Computed values

Within DFT-PBEsol, layered LiCoO2 (R-3m, rhombohedral) (at 10 GPa) is found to have an elastic stiffness c44 of 90.20 GPa, a ν$_{H}$ of 0.270, a v$_{L}$ (polycrystal) of 8.039 km s⁻¹, a polycrystalline transverse sound velocity of 4.513 km s⁻¹ and a θ$_{D}$ from the mean sound velocity of 765.3 K. As measured, LiCoO2 (R-3m) has a transverse speed of sound of 4.09 km/s (roughly, at 95% of full density, by pulse-echo ultrasound, on a textured polycrystal). As measured, LiCoO2 (R-3m) at ambient pressure has a Poisson's ratio of 0.24 (pulse-echo ultrasound) and a longitudinal speed of sound of 6.961 km/s (polycrystal, 95% dense, ultrasonic pulse-echo).
Within DFT-r2SCAN, delafossite CuInO$_{2}$ is found to have an effective mass of electrons of 0.51 m_e.
Within r2SCAN+rVV10, SnI$_{2}$ (P$\bar{3}$m1, No. 164) is found to have an average volume per atom of 41 A^3/atom.
Within r2SCAN+rVV10, Sr$_{2}$ZnN$_{2}$ (I4/mmm, No. 139) is found to have a total magnetic moment per atom of 0.0 Bohr magnetons per atom.
Ga2AlP2Sb (I-4m2) was studied in DFT (LDA), where its calculated energy band gap equals 0.4 eV.
CsCl-type KI was studied in SCAN, where its calculated energy band gap equals 4.0 eV. Measurements on KI (rocksalt, Fm-3m) find a band gap of 6.0 eV.
Within DFT-PBE, Ga$_{2}$AlN$_{3}$ (I$\bar{4}$m2, No. 119) (same cell size and shape as In$_{2}$AlN$_{3}$) is found to have a hole effective mass (harmonic mean over directions) of 0.246 m_e.
Cs$_{2}$Hg$_{2}$MnS$_{4}$ (I$\bar{4}$, No. 82) was studied in DFT-PBE, where its highest magnetic moment on any atom equals 4.00 Bohr magnetons, its spontaneous magnetization equals 0.00 T and its energy change from FM to the most stable non-FM ordering equals -18 meV per magnetic atom.
Within r2SCANh, La$_{2}$ZnTiO$_{6}$ (P2$_{1}$/c, No. 14) is found to have a total magnetic moment per atom of 0.0 Bohr magnetons per atom.
KAg$_{3}$Nb$_{4}$O$_{12}$ (Pm, No. 6) was studied in DFT-HSE06, where its calculated energy band gap equals 3.2 eV.
Within DFT-r2SCAN, 2H-BaMnO$_{3}$ (P6$_{3}$/mmc, No. 194) is found to have a highest magnetic moment on any atom of 2.39 Bohr magnetons, a spontaneous magnetization of 0.00 T and an energy change from FM to the most stable non-FM ordering of -160 meV per magnetic atom. Measurements on BaMnO3 (P63/mmc) find an ordered moment of 1.31 μB (for Mn, 1.7 K, neutron powder diffraction).
TlPb$_{3}$F$_{9}$ (R$\bar{3}$, No. 148) was studied in r2SCAN+rVV10, where its average volume per atom equals 16 A^3/atom.
Within DFT (LDA), a (100) slab of CaPd$_{2}$As$_{2}$ (slab thickness of about 9 Å, indexed in the ordered cell, As atoms nearest the surface replaced with Sb) is found to have a calculated energy band gap of 0.0 eV.
Within DFT (LDA), In3Ga4AlS8 (P3m1) (on the lattice of In3Ga4AlSe8) is found to have a calculated direct gap E$_{g}$,dir of 0.376 eV.
B$_{2}$AsSb (R3m, No. 160) (under uniaxial strain of -1.5% in the [0001] direction) was studied in PBE+D3, where its calculated energy band gap equals 0.7 eV.
Dy$_{3}$Mg$_{13}$ (Im$\bar{3}$m, No. 229) was studied in DFT-PBE, where its incompressibility equals 38 GPa.